Simulation summary

1. Zr2CS MAX phase [P63/mmc]: r2SCAN volume 15.5 Å³ per atom; vs lab value: volume = 15.12 Å³/atom (diffraction)
2. CsMnPaSe3 [Cmcm, orthorhombic]: r2SCAN+rVV10 volume 30.1 Å³ per atom
3. BaMgF4 [Cmcm], +1% uniaxial strain along [010]: r2SCAN volume 14.2 Å³ per atom; vs lab value: unstrained BaMgF4 (Cmc21): volume = 14.50 Å³/atom (200 K, diffraction)
4. NaLiCdO2 [P3m1, trigonal], -1.5% (11-20) biaxial strain: PBEsol volume 12.1 Å³ per atom